DFT results

Formula	Symmetry	System	Theory	Remark	Result	measured
ZnMn3(P2O7)2	P21/c	-	r²SCAN+U	-	single-crystal elastic constant C11 90.4 GPa; single-crystal elastic constant C12 64.0 GPa; single-crystal elastic constant C13 71.2 GPa; single-crystal elastic constant C22 177 GPa; single-crystal elastic constant C23 89.7 GPa; single-crystal elastic constant C33 196 GPa	-
hexagonal Hf1 N1	P6_3/mmc	initialized in the P63/mmc phase	SOGGA11	-	volume per atom 11.6 Å³/atom	Hf1 N1 (Fm-3m): volume 11.53 Å³/atom (diffraction)
orthorhombic Ca1 Cu1 S1 Se2 Y1	Cmcm	-	HSE06 with spin–orbit coupling	-	S (undoped, τ ∝ 1/DOS, 900 K) -585 μV K⁻¹	-
ZnRhCo2C	P4/mmm	-	rSCAN	-	magnetic moment per atom 0.39 μ_B/atom	-
rhombohedral In5 P1 Sb4	R3m	-	DFT (PBEsol)	-	wavenumber of the lowest-lying optical phonon at the Brillouin zone centre (negative if imaginary) 25.30 cm⁻¹	-
orthorhombic Cu2 S2 Se2 Si1 Zn1	Fmm2	-	DFT (r2SCAN)	-	mh* along a 0.41 m0; hole effective mass along c 0.97 m0; effective hole mass parallel to b 2.3 m0	-
triclinic C11H12ClF3N2O2RuS	P-1	-	r²SCAN+rVV10	-	number of electrons in occupied 2p states per C atom 2.7; C 2p-band center vs. VBM (occupied states) -5.77 eV; number of electrons in occupied 2p states per O atom 4.8; O 2p-band center vs. VBM (occupied states) -3.93 eV; number of electrons in occupied 3p states per S atom 1.5; S 3p-band center vs. VBM (occupied states) -7.36 eV	-
orthorhombic B3 F3 Li2 O4	P2_12_12_1	at T = 300 K	DFT (r2SCAN)	-	50% thermal conductivity accumulation frequency 51 cm⁻¹; 90% thermal conductivity accumulation frequency 610 cm⁻¹	-
NaAgBr6	R-3	-	PET-MAD-S 1.6 (machine-learned potential)	without LO-TO splitting	maximum zone-center phonon frequency (no LO-TO splitting) 216 cm⁻¹	-
antifluorite Mg2Sn	Fm-3m	-	Meep, on r²SCAN with the gap of HSE06	-	extinction ratio of the wire-grid polariser at a wavelength of 365 nm 37.4 dB; optical transmission through the wire-grid polarizer (WGP) at 365 nm 72 %	-
orthorhombic Ge1 Mn5 Ru6	Cmmm	-	DFT (r2SCAN)	-	number of electrons in occupied 3d states per Mn atom 5.5; mean energy of the filled manganese 3d states measured from the Fermi level -2.82 eV; number of electrons in occupied 4d states per Ru atom 7.4; mean energy of the filled ruthenium 4d states measured from the Fermi level -2.73 eV; number of electrons in occupied 4s states per Ge atom 1.4; mean energy of the filled germanium 4s states measured from the Fermi level -9.69 eV	-
RbF·H2O	Pnma	(100) surface, ending in O over 2 H	DFT (r2SCAN)	-	computed surface bandgap Eg 5.59 eV	-
rhombohedral Mg1 O8 S2 Sr1	R-3	-	r²SCAN shifted to the HSE06 gap	-	long-wavelength refractive index 1.64; high-frequency dielectric constant 2.70; 589 nm refractive index 1.65; birefringence in the long-wavelength limit 0.018; birefringence Δn at 589 nm 0.019; Abbe number Vd 86	-
Li3RuO4	P2/c	-	DFT (r2SCAN)	-	electron effective mass at 2° from the a axis 8.1 m0; electron m* (∥ b) 13 m0; electron mass 2° off the ab-plane normal 14 m0	-
tetragonal Ag1 Au1 Ir1 La2	P4/nmm	-	DFT (r2SCAN)	-	shear modulus G 24.9 GPa; E 67.1 GPa; Poisson's ratio 0.35; density 10.2 g/cm3; incompressibility K 73.0 GPa; universal anisotropy 0.20	-
tetragonal Ag2 Se4 Si1 Zn1	I-4	Va_Si, at the chemical potential limit most favorable to the defect	r²SCAN with HSE06 band edges	further charges may be stable	defect formation energy of the -4 charge state for EF at the valence band edge 8.52 eV	-
triclinic Al3 Zn4	P-1	-	DFT (r2SCAN)	-	imaginary dielectric function ε2 (interband only) at 0.5 eV 88; imaginary dielectric function ε2 (interband only) at 0.75 eV 30; imaginary dielectric function ε2 (interband only) at 1 eV 12; imaginary dielectric function ε2 (interband only) at 1.25 eV 7.0; imaginary dielectric function ε2 (interband only) at 1.5 eV 5.6; imaginary dielectric function ε2 (interband only) at 2 eV 20	-
AlSnS2	R-3m	-	DFT (r2SCAN)	-	free-carrier plasma energy without interband screening 4.49 eV; lowest bare plasma energy over all polarisations 2.98 eV; lowest plasmon frequency 17.97 eV; percentage of solar radiation absorbed by an opaque slab 54 %; spectral width of the indefinite-permittivity range 0.40 eV	-
MgHgSeS	R3m	-	r²SCAN with spin–orbit coupling	The undoped crystal's own electrons and holes change the coefficient by 10 μV/K or more up to 10¹⁸ per cm³ at 900 K, and the second set's often at heavier doping and lower temperature too. Those values hang on the gap, and on giving electrons and holes the same relaxation time. r2SCAN usually makes a gap too narrow. HSE06 gives these bands a gap of 1.12 eV	carrier concentration n = p in the undoped material at 600 K 1.7e+16 cm^-3; carrier concentration n = p in the undoped material at 900 K 3.4e+17 cm^-3	-
orthorhombic Ba1 Co1 N1	Pnma	-	DFT (r2SCAN)	-	magnetic moment per atom 0.59 μ_B/atom	-
Ru3Zr deposited on amorphous ZrO2	-	-	DFT (r2SCAN)	a learned potential made the glass	work function of the separated electrode 3.82 eV; unrelaxed Wad 3.06 J m-2	-
orthorhombic In1 O4 V1	Cmcm	-	DFT (r2SCAN)	-	Fröhlich effective mass for holes 1.5 m0; Fröhlich effective mass for electrons 3.5 m0	-
Ta2Nb2Mn	I4/mmm	-	DFT (r2SCAN)	-	plasma energy ħω_p 6.28 eV; Fermi-surface rms average of vF 5.71 ×10⁵ m/s; product of resistivity and mean free path 7.46 ×10⁻¹⁶ Ω m²; minimum plasma frequency 4.77 eV; ħω_p (max) 6.91 eV; product of bulk resistivity and mean free path (ρ0λ) along the optimal axis 6.16 ×10⁻¹⁶ Ω m²	-
ZrTi2Sb	P42/mmc	-	DFT (r2SCAN)	-	computed band-gap energy 0.00 eV	-
InSbTe4	C2/m	-	optB88-vdW	-	formation energy from the elements -0.15 eV/atom	-
BiZnF6	P-31c	-	DFT (r2SCAN)	-	Bi 6s PDOS at EF (states/eV/Bi atom) 0.90; Bi 6p PDOS at EF (states/eV/Bi atom) 0.008; Zn 3d PDOS at EF (states/eV/Zn atom) 0.12; F 2p PDOS at EF (states/eV/F atom) 0.29	-
cubic Al1 Au1 Ti1	F-43m	-	DFT (PBEsol)	-	volume per atom 18.4 Å³/atom	-
orthorhombic Al1 K5 O4	Pbca	temperature: 300	DFT (r2SCAN)	-	lattice thermal conductivity κL in the c direction at room temperature from the phonon BTE with the r2SCAN functional 0.83 W/(m K)	-
orthorhombic Cs1 F5 Te1	Pnma	-	DFT (r2SCAN)	-	Fröhlich α (electrons) 7.40; dimensionless Fröhlich hole–phonon coupling constant 24.4; average LO phonon energy 26 meV	-
glassy Al22.4Y19O51.6N7	-	-	r²SCAN+rVV10	a learned potential made the glass; this method failed its lab check; its conductivities tend to be low	thermal conductivity (Allen-Feldman, 600 K) 1.11 W/(m K)	-
monoclinic Cl2 Gd2 O7 Ta2	C2/m	-	DFT (r2SCAN)	-	absolute value of the spin moment μS at the Gd site (SOC included) 6.85 μB	-
triclinic Cs1 Se3 Si1 Tl1	P-1	-	r²SCAN+rVV10	-	energy above the convex hull 0.0 meV per atom; cohesive energy per atom 3.56 eV/atom; density 5.13 g/cm3; heat of formation with spin-orbit effects included -0.857 eV/atom	-